Simulation summary

Ni2CoSe4(010) surface in C2/m, #12, thickness t = 3.6 Å; PBEsol+DMFT; γ 19.068 mJ/(mol K²)
SnRh4Mg2Y in R-3m, #166; r2SCAN; energy above the hull (EAH) 14 meV/atom; cohesive energy (E_coh) 4.77 eV/atom; electronic DOS g(E_F) 0.25 per eV per atom; band-structure Sommerfeld coefficient γ_band 4.72 mJ/(mol K²); theoretical density 8.43 g cm⁻³; ΔE_f with SOC -0.698 eV/atom
Ir9RuW2 in P4/mmm, #123; r2SCAN; energy above the hull (EAH) 54 meV/atom; cohesive energy (E_coh) 7.40 eV/atom; electronic DOS g(E_F) 0.76 per eV per atom; band-structure Sommerfeld coefficient γ_band 21.5 mJ/(mol K²); theoretical density 21.2 g cm⁻³; ΔE_f with SOC -0.203 eV/atom
Y2Ir3Sn5 in Cmc21; r2SCAN; energy above the hull (EAH) 0.0 meV/atom; cohesive energy (E_coh) 5.27 eV/atom; electronic DOS g(E_F) 0.40 per eV per atom; band-structure Sommerfeld coefficient γ_band 9.5 mJ/(mol K²); theoretical density 10.6 g cm⁻³; ΔE_f with SOC -0.669 eV/atom
hexagonal MoP, ε_biax = -1.5% in the (11-20) plane; PBEsol+DMFT; γ 2.028 mJ/(mol K²); vs measured: MoP (P-6m2): Sommerfeld coefficient 2.38 mJ/(mol K²) (from the heat capacity, on a single crystal)
RbCs2As in P6_3/mmc, #194; r2SCAN+rVV10; lattice vibrational entropy at 50 K 69.2 J/(mol K); lattice vibrational entropy at 100 K 128.8 J/(mol K); lattice vibrational entropy at 200 K 195.2 J/(mol K); lattice vibrational entropy at 298 K 234.4 J/(mol K); lattice vibrational entropy at 600 K 303.6 J/(mol K); lattice vibrational entropy at 1000 K 354.8 J/(mol K)
Ti2GeN in P6_3/mmc, #194; r2SCAN+DMFT at 600 K with a fixed double counting; magnetic-ion character at the poorer band edge in DMFT, set to 0 if gapless or if a wide band determines the gap 0.00 %; electronic heat capacity coefficient by DMFT 5.28 mJ/(mol K²)
Mn2MgO4 in I4_1/a, #88; r2SCAN+U; lattice vibrational entropy at 50 K 3.5 J/(mol K); lattice vibrational entropy at 100 K 18.9 J/(mol K); lattice vibrational entropy at 200 K 66.5 J/(mol K); lattice vibrational entropy at 298 K 112.7 J/(mol K); lattice vibrational entropy at 600 K 216.3 J/(mol K); lattice vibrational entropy at 1000 K 301.7 J/(mol K)
Pb2BO3Br in P321, #150; r2SCAN; heat capacity C_v at 50 K 60.9 J/(mol K); heat capacity C_v at 100 K 90.3 J/(mol K); heat capacity C_v at 200 K 117.6 J/(mol K); heat capacity C_v at 298 K 133.7 J/(mol K); heat capacity C_v at 600 K 157.5 J/(mol K); heat capacity C_v at 1000 K 167.3 J/(mol K)
RhLaAs in P-6m2, #187; r2SCAN; energy above the hull (EAH) 25 meV/atom; cohesive energy (E_coh) 5.34 eV/atom; electronic DOS g(E_F) 0.76 per eV per atom; band-structure Sommerfeld coefficient γ_band 5.37 mJ/(mol K²); theoretical density 7.96 g cm⁻³
WC-type MoN in P-6m2, #187; r2SCAN, quasi-harmonic to first order, at constant pressure, with the electrons' part, if any; r2SCAN isobaric heat capacity at room temperature 41.8 J/(mol K)
BiCuEu in P6_3/mmc, #194; r2SCAN+rVV10; energy above the hull (EAH) 53 meV/atom; cohesive energy (E_coh) 3.66 eV/atom; electronic DOS g(E_F) 0.17 per eV per atom; band-structure Sommerfeld coefficient γ_band 1.17 mJ/(mol K²); theoretical density 9.19 g cm⁻³; ΔE_f with SOC -0.607 eV/atom
PdAs2 in C2/c, #15; r2SCAN; frequency of the lowest Γ-point optical mode (negative values denote imaginary frequencies) 81.74 cm^-1; mean linear expansion coefficient α at room temperature 5.577 ppm/°C; mode-averaged Grüneisen parameter at room temperature 0.625; constant-pressure heat capacity at room temperature 69.93 J/(mol K); entropy S at T = 298.15 K 96.57 J/(mol K)
MoW6Al in R-3m; PBEsol+DMFT; γ 10.096 mJ/(mol K²)
Sr2CuZnO2Se2 in P3m1; r2SCAN; energy above the hull (EAH) 53 meV/atom; cohesive energy (E_coh) 4.24 eV/atom; electronic DOS g(E_F) 0.32 per eV per atom; band-structure Sommerfeld coefficient γ_band 6.08 mJ/(mol K²); theoretical density 5.07 g cm⁻³
Ni7Zn6Ge2 in Fd-3m; r2SCAN; lattice vibrational entropy at 50 K 39 J/(mol K); lattice vibrational entropy at 100 K 148 J/(mol K); lattice vibrational entropy at 200 K 346 J/(mol K); lattice vibrational entropy at 298 K 482 J/(mol K); lattice vibrational entropy at 600 K 734 J/(mol K); lattice vibrational entropy at 1000 K 924 J/(mol K)
antiperovskite MgCo3C; PBEsol+DMFT; γ 21.385 mJ/(mol K²)
AuBrCl in P2_1/c, #14; r2SCAN+rVV10; energy above the hull (EAH) 38 meV/atom; cohesive energy (E_coh) 2.45 eV/atom; electronic DOS g(E_F) 0.27 per eV per atom; band-structure Sommerfeld coefficient γ_band 1.92 mJ/(mol K²); theoretical density 6.81 g cm⁻³; ΔE_f with SOC -0.244 eV/atom
Y5Sc4In4 in I4/m; r2SCAN; energy above the hull (EAH) 38 meV/atom; cohesive energy (E_coh) 3.98 eV/atom; electronic DOS g(E_F) 0.71 per eV per atom; band-structure Sommerfeld coefficient γ_band 21.7 mJ/(mol K²); theoretical density 5.04 g cm⁻³
CsTiI3 in C2/c; r2SCAN+U+rVV10; heat capacity C_v at 50 K 80.5 J/(mol K); heat capacity C_v at 100 K 107.0 J/(mol K); heat capacity C_v at 200 K 119.5 J/(mol K); heat capacity C_v at 298 K 122.0 J/(mol K); heat capacity C_v at 600 K 124.0 J/(mol K); heat capacity C_v at 1000 K 124.5 J/(mol K)
Ti6O in P-31m, #162, ε_biax = -2% in the (11-20) plane; PBEsol+DMFT; γ 14.882 mJ/(mol K²)
MnMg3O4 in R-3m, #166; harmonic phonons (r2SCAN+U, with PBEsol+U's Born charges); r2SCAN+U harmonic constant-volume heat capacity at 298 K 153.6 J/(mol K)
CuIr5 in P4/mmm, #123; PBEsol+DMFT; γ 12.810 mJ/(mol K²)
ZnBaAsF in P4/nmm, #129; r2SCAN; equilibrium volume at room temperature 21.78 Å^3/atom; mass density at room temperature 5.65 g cm⁻³; static bulk modulus 55 GPa; B(0 K) 54 GPa; B(300 K) 52 GPa; isobaric heat capacity at room temperature 96.8 J/(mol K); vs measured: bulk modulus 56 GPa (powder, synchrotron XRD in a diamond anvil cell to 17.5 GPa)
Mn5Ge3 in C2/c, #15; r2SCAN; energy above the hull (EAH) 63 meV/atom; cohesive energy (E_coh) 3.60 eV/atom; electronic DOS g(E_F) 0.58 per eV per atom; band-structure Sommerfeld coefficient γ_band 11.04 mJ/(mol K²); theoretical density 6.82 g cm⁻³
Si0.73Al0.22Ca0.05O1.84 glass; r2SCAN+rVV10 (remark: a learned potential made the glass); S_vib(300 K) 1.73 k_B per atom; ZPE 100 meV/atom
WPd9Cu2 in P4/mmm; r2SCAN; energy above the hull (EAH) 54 meV/atom; cohesive energy (E_coh) 4.45 eV/atom; electronic DOS g(E_F) 0.87 per eV per atom; band-structure Sommerfeld coefficient γ_band 24.6 mJ/(mol K²); theoretical density 12.17 g cm⁻³; ΔE_f with SOC -0.056 eV/atom
NiCu3 in Pm-3m, #221; r2SCAN; frequency of the lowest Γ-point optical mode (negative values denote imaginary frequencies) 180.6 cm^-1; mean linear expansion coefficient α at room temperature 13.03 ppm/°C; mode-averaged Grüneisen parameter at room temperature 1.976; constant-pressure heat capacity at room temperature 96.64 J/(mol K); entropy S at T = 298.15 K 120.76 J/(mol K)
PuBeBaN3 in P2_1/m, #11; r2SCAN; energy above the hull (EAH) 35 meV/atom; cohesive energy (E_coh) 5.05 eV/atom; electronic DOS g(E_F) 0.15 per eV per atom; band-structure Sommerfeld coefficient γ_band 2.16 mJ/(mol K²); theoretical density 7.77 g cm⁻³; ΔE_f with SOC -1.191 eV/atom
Al6Ir3Co3Ta4 in C2, #5; PBEsol+DMFT; γ 55.54 mJ/(mol K²)
Al3Pt4Zr2 in Cmce, #64; r2SCAN; energy above the hull (EAH) 57 meV/atom; cohesive energy (E_coh) 6.12 eV/atom; electronic DOS g(E_F) 0.50 per eV per atom; band-structure Sommerfeld coefficient γ_band 10.53 mJ/(mol K²); theoretical density 11.6 g cm⁻³; ΔE_f with SOC -1.117 eV/atom
Pt3BaO6 in Cmmm, #65; PBEsol; frequency of the lowest Γ-point optical mode (negative values denote imaginary frequencies) 74.26 cm^-1; mean linear expansion coefficient α at room temperature 5.333 ppm/°C; mode-averaged Grüneisen parameter at room temperature 1.127; constant-pressure heat capacity at room temperature 197.3 J/(mol K); entropy S at T = 298.15 K 216.7 J/(mol K)